- LiPtH2 [Pmmm]: r2SCAN calculated band-gap energy 0.0 eV
- nickeline (nickel arsenide) [P6_3/mmc, No. 194], at p = 8 GPa: PBEsol V/N 13 Å³ per atom; vs measured: NiAs (P63/mmc) at ambient pressure: volume 14.07 Å³/atom (diffraction)
- KHI2 [I4/mcm]: HSE06 calculated lowest direct bandgap 4.83 eV
- In2SbBi [R3m], (11-20) surface, 9.5 Å film: PBE valence band maximum below the vacuum level 4.3 eV
- Sn3Au5Ni4 [P3m1, No. 156]: PW91 (remark: doubtful: it includes the strain energy of another functional's geometry) heat of formation 0.0 eV/atom
- LiNaCl2 [P4/mmm, No. 123]: r2SCAN+rVV10 V/N 19 Å³ per atom
- zinc-doped GaSb containing 12 mol% AlSb, with a dopant concentration of 10^19 cm⁻³, grown at 700 °C and anion share 1: VASP (PBEsol) log₁₀(p/cm⁻³) 19.10, acceptor ionization energy 0.0129 eV, common logarithm of the compensating charge per cubic centimetre 14.76, base-10 logarithm of the equilibrium solubility in cm⁻³ 20.80, solute supersaturation Δμ -0.871 eV
- tetragonal AuCsI3: HSE06 total magnetic moment per atom 0.0 μ_B/atom
- ZrTi3N4 [P-6m2, No. 187]: PBEsol heat of formation -1.8 eV/atom
- PtRu [P4/mmm, No. 123], lattice fixed to that of FeRu: PBE softest optical mode frequency at q = 0 (negative if unstable) 241.3 1/cm
- Fe2Cl3 [Cm], double counting: fixed, kelvin: 600: PBEsol+DMFT at 600 K with a fixed double counting, paramagnetic PM-state E_gap (DMFT) 0.4 eV, largest long-lived local moment along one axis in paramagnetic DMFT 3.7 μB, maximum root-mean-square z component of the instantaneous local moment in DMFT 3.74 μB
- RbF3 [Ibam, No. 72]: HSE06 calculated band-gap energy 4.4 eV